CuHg(SeO3)2 (space group P2_1/c) by revTPSS => lattice parameter a 7.592 Å, b 10.695 Å, unit-cell parameter c 7.439 Å, crystallographic angle β 94.58 degrees
Cu3Au-type PtNi3, under biaxial strain of +2% in the (111) plane by GGA-PBEsol => lattice parameter a 3.632 Å, mass density 12.88 g/cm^3, mean nearest-neighbour distance 2.540 Å, min. Pt–1NN distance 2.540 Å, longest Pt–neighbour distance in the first coordination sphere 2.596 Å, relative change in the (111) interplanar spacing -1.321 %; vs expt.: unstrained PtNi3 (cP4, Pm-3m): a = 3.67 Å
TiZrO (space group P3m1) by r²SCAN => lattice parameter a 3.118 Å, unit-cell parameter c 5.038 Å, mass density 6.071 g/cm^3, mean nearest-neighbour distance 2.213 Å, average distance from Ti to its 3 nearest neighbors 2.166 Å
CsCoTiO4 (space group Cm) by PBE+U => lattice parameter a 11.56 Å, b 9.384 Å, unit-cell parameter c 5.768 Å, β (conventional cell) 118.5 degrees
Ba5Ta4O15 (space group P-3m1), +1.6% uniaxial strain along [1-100] by HSE => lattice parameter a 5.853 Å, unit-cell parameter c 11.81 Å, mass density 7.899 g/cm^3, mean nearest-neighbour distance 2.090 Å, min. Ta–1NN distance 1.846 Å, longest Ta–neighbour distance in the first coordination sphere 2.097 Å; vs expt.: unstrained Ba5Ta4O15 (P-3m1): a = 5.79, c = 11.802 Å (powder XRD)
Mg2Nb2S7 (space group C2/m) by HSE => lattice parameter a 7.686 Å, b 11.22 Å, unit-cell parameter c 6.381 Å, mass density 2.790 g/cm^3, mean nearest-neighbour distance 2.354 Å, β (conventional cell) 97.22 degrees
CaSc2Ni3 (space group P4/mmm) by r²SCAN => lattice parameter a 3.208 Å, unit-cell parameter c 9.851 Å, mass density 5.012 g/cm^3, mean nearest-neighbour distance 2.718 Å
MgScTi4Ni6 (space group I4/mmm), -1.6% axial strain in the [110] direction by r²SCAN => lattice parameter a 4.260 Å, unit-cell parameter c 18.45 Å, mass density 6.080 g/cm^3, mean nearest-neighbour distance 2.546 Å, min. Ni–1NN distance 2.460 Å, longest Ni–neighbour distance in the first coordination sphere 3.051 Å